{"formula": "ScTc2", "sg": "Fd-3m, no. 227", "xc": "isotropic Eliashberg theory in r²SCAN", "superconducting critical temperature Tc (isotropic Migdal–Eliashberg, r2SCAN) [K]": 13.4, "expt.": "ScTc2 (P63/mmc): superconducting temperature = 10.9 K"}
{"formula": "Pr3Pt8Ga3", "sg": "C2/m", "xc": "isotropic Eliashberg theory in r²SCAN", "superconducting critical temperature Tc (isotropic Migdal–Eliashberg, r2SCAN) [K]": 0.0}